Within HSE06 hybrid DFT, ordered Cd0.8Zn0.2O [I-4, No. 82] is found to have a theoretical lowest direct bandgap of 1.14 eV. In experiments on Cd0.8Zn0.2O (alloy, Fm-3m), the optical gap is 2.52 eV (film, Optical gap). defect stannite cadmium indium telluride was studied in r²SCAN+rVV10, where its theoretical lowest direct bandgap equals 1.01 eV and its theoretical E_gap with SO coupling equals 0.76 eV. As measured, CdIn2Te4 (I-4) has a band gap of 1.2 eV (295 K, photocurrent spectroscopy). As measured, CdIn2Te4 (I-4) has a smallest direct gap of 1.25 eV. Within r2SCAN meta-GGA, RaPaO3 [Pnma, No. 62] is found to have a theoretical lowest direct bandgap of 0.72 eV and a theoretical E_gap with SO coupling of 0.59 eV. Rb2Os3TaO12 [R-3m] was studied in HSE06 hybrid DFT, where its theoretical lowest direct bandgap equals 0.98 eV. Within HSE06 hybrid DFT, Ca4Bi2O [I4/mmm, No. 139] is found to have a theoretical lowest direct bandgap of 1.73 eV and a theoretical E_gap with SO coupling of 0.86 eV. C14H17N5 [P-1, No. 2] was studied in HSE06 hybrid DFT, where its theoretical lowest direct bandgap equals 3.65 eV and its theoretical E_gap with SO coupling equals 3.65 eV. Within HSE06 hybrid DFT, La3Sc2Ga3O12 garnet is found to have a theoretical lowest direct bandgap of 5.02 eV and a theoretical E_gap with SO coupling of 4.99 eV. Within HSE06 hybrid DFT, RbKCoBr4 [P21/m] is found to have a theoretical lowest direct bandgap of 4.30 eV. Within HSE06 hybrid DFT, Ti3Sb2(PO4)6 [R3] is found to have a theoretical lowest direct bandgap of 3.86 eV, a theoretical E_gap with SO coupling of 3.85 eV and a theoretical lowest direct energy gap with spin–orbit effects of 3.86 eV. La10Zn6O21 [Pm, No. 6] was studied in r²SCAN+U, where its theoretical lowest direct bandgap equals 2.57 eV. Within LAK, Li4GeS4 [Pnma] is found to have a theoretical lowest direct bandgap of 3.28 eV. Measurements on it find a band gap of 4.13 eV (orthorhombic). CaFe3Si4O12 [P2_1, No. 4] was studied in r²SCAN+U, where its theoretical lowest direct bandgap equals 2.64 eV.